First-principles data

- BiZrCl2 (space group No. 2): r²SCAN+rVV10 distance to the convex hull 56 meV/atom, crystal binding energy relative to isolated atoms 4.26 eV/atom, density 5.76 g/cc, heat of formation with spin-orbit effects included -1.463 eV/atom
- CaRu2CP (space group No. 63): DFT (r2SCAN) Ru 4d orbital occupancy per atom 7.4, DOS-weighted average of E − EF over occupied Ru 4d states -3.16 eV, C 2p orbital occupancy per atom 3.2, DOS-weighted average of E − EF over occupied C 2p states -4.24 eV, P 3p orbital occupancy per atom 3.7, DOS-weighted average of E − EF over occupied P 3p states -4.80 eV
- Ca2NiMnO6 (space group No. 149), evaluated at temperature T = 300 K: r²SCAN+U median heat-carrier speed in the least thermally conductive direction 2.6 km s⁻¹, median phonon scattering time for heat-carrying modes in the direction of poorest heat conduction 9.2 ps
- Mn5SnO8 (space group No. 5): r²SCAN+U shifted to the HSE06 gap n(589 nm) at 14° from c 2.16, refractive index for 589 nm light polarised parallel to the b-axis 2.42, index of refraction at 28° to the a-axis for a wavelength of 589 nm 2.41
- Zn4SSe3 (space group P3m1), at 6 GPa: DFT (PBEsol) lowest ω_opt(Γ) (< 0 if imaginary) 38.64 1/cm
- Ti7VN8 (space group No. 225): DFT (r2SCAN) bare conduction-electron plasma energy Ep 4.97 eV, lowest-energy plasmon 2.79 eV, width of the transparent region above the plasmon frequency 0.00 eV, plasmonic quality factor −ε1/ε2 at 633 nm 1.7, solar absorptance of an opaque sample 30 %, luminous transmittance of a 10 nm thick film 58 %
- I41/amd YPO4(100) on I4/mmm Ba2ZrO4(110), fit 2: r²SCAN+rVV10 with HSE06 band edges valence band discontinuity ΔEv (positive if higher in the film) -2.13 eV, conduction band discontinuity ΔEc (positive if higher in the film) 1.13 eV
- NaLaIn2Cl6 (space group No. 146): r²SCAN+rVV10 calculated direct band gap 3.80 eV
- SrNi3Si2 (space group P63/mmc), neutral Si vacancy, 36-atom cell, from the pure elements: MACE-MPA-0 (machine-learned potential) defect formation energy 2.47 eV
- Cs2CuFe3F12 (space group No. 2): r²SCAN+U F 2p orbital occupancy per atom 5.7, occupied F 2p band center relative to the valence band maximum -5.32 eV
- Mn2V3Te8 (space group C2/m): r²SCAN+rVV10 total magnetic moment per atom 1.03 Bohr magnetons per atom
- anti-bixbyite Mg3N2, (201) surface plane, terminated by half a layer of Mg over Mg (out of Mg2N), N, MgN (out of Mg2N), half a layer of Mg and Mg, from the bulk band edges: DFT (r2SCAN) E_vac − E_VBM 4.01 eV
- PrMg12 (space group No. 139): DFT (r2SCAN) 5d-projected local density of states at the Fermi level per eV per praseodymium atom 1.16
- LaCdB5O10 (space group No. 14): r²SCAN shifted to the HSE06 gap long-wavelength refractive index 1.75, optical dielectric constant 3.07, refractive index n (λ = 589 nm) 1.77, optical anisotropy Δn in the long-wavelength limit 0.031, double refraction for 589 nm light 0.033, Abbe's number 68
- Y3ScO (space group Pm-3m): HISS volume 23.6 Å3/atom
- SrAgPaS4 (space group Imma): r²SCAN+rVV10 Vzz(Pa) 39.7 ×10²¹ V/m², EFG asymmetry parameter η at the Pa site 0.33
- Mg6PdGa (space group I4/mmm): DFT (r2SCAN) bare conduction-electron plasma energy Ep 6.45 eV, minimum Drude plasma frequency over polarization directions 5.83 eV, lowest-energy plasmon 11.71 eV, plasmonic quality factor −ε1/ε2 at 633 nm 1.5, solar absorptance of an opaque sample 19 %, luminous transmittance of a 10 nm thick film 19 %
- AgNiPdF6 (space group No. 102): hybrid DFT (HSE06) max abs(m) in Ni atomic spheres 1.75 μ_B, max abs(m) in Pd atomic spheres 1.37 μ_B, max abs(m) in Ag atomic spheres 0.59 μ_B
- TiMoB2 (space group No. 38): DFT (r2SCAN) C44 223 GPa, C55 215 GPa, C66 261 GPa
- Ir2ZnB (space group No. 63): DFT (r2SCAN) wavelength of the reflectance dip 700 nm, reflectance at the dip 44 %
- half-Heusler MnPtSn (space group No. 216): optB86b-vdW volume 19.6 Å3/atom; vs lab value: volume = 20.48 Å³/atom (diffraction)
- Sc3Ru2NiSn3 (space group No. 189): hybrid DFT (HSE06) electronic density of states near the Fermi level (within about 0.2 eV) 0.543 states/eV per atom
- Rh5Zn4Al (space group P4/mmm): DFT (r2SCAN) Rh 4d orbital occupancy per atom 8.7, DOS-weighted average of E − EF over occupied Rh 4d states -2.13 eV, Zn 3d orbital occupancy per atom 10, DOS-weighted average of E − EF over occupied Zn 3d states -6.74 eV, Al 3p orbital occupancy per atom 2.1, DOS-weighted average of E − EF over occupied Al 3p states -3.98 eV
- VO(OH)2 (space group C2/c): r²SCAN+U+rVV10 vibrational free energy F_vib at T = 50 K 155 meV/atom, vibrational free energy F_vib at T = 100 K 155 meV/atom, vibrational free energy F_vib at T = 200 K 150 meV/atom, vibrational free energy F_vib at T = 298 K 141 meV/atom, vibrational free energy F_vib at T = 600 K 87 meV/atom, vibrational free energy F_vib at T = 1000 K -30 meV/atom
- β-Ga2O3/β-Al0.75In0.5Ga0.75O3 grown on β-Al0.5Ga1.5O3(010): a dielectric-dependent hybrid+SOC (remark: this method failed a lab check: barrier for holes) valence band discontinuity ΔEv (positive if higher in the first layer) -0.119 eV
- MnTa2O6 (space group No. 60): r²SCAN+U volume 11.7 Å3/atom; vs lab value: volume = 11.71 Å³/atom (diffraction)
- Sc2Mg2Pt3 (space group No. 166): DFT (r2SCAN) C11 178 GPa, C12 93.3 GPa, C13 73.1 GPa, C33 154 GPa, C44 41.5 GPa, C14 10.5 GPa
- Sr3Ir deposited on a-Al2O3: r²SCAN with HSE06 band edges (remark: a learned potential made the glass; doubtful) p-type SBH 5.106 eV
- KAlS2 (space group C2/c): hybrid DFT (HSE06) calculated direct band gap 4.59 eV, calculated band gap with SOC 4.59 eV
- Ca4Mg3Zn2 (space group C2/m): DFT (r2SCAN) real part of the dielectric function at 633 nm -13, ε2 at 633 nm 9.5
- TbWB4 (space group No. 55): DFT (r2SCAN) density 10.04 g/cc, energy relative to the most stable decomposition products -46 meV/atom
- Na6TiCl8 (space group R-3m): r²SCAN+U average Bader volume of Na 9.2 Å3, average Bader volume of Ti 12.1 Å3, average Bader volume of Cl 34.5 Å3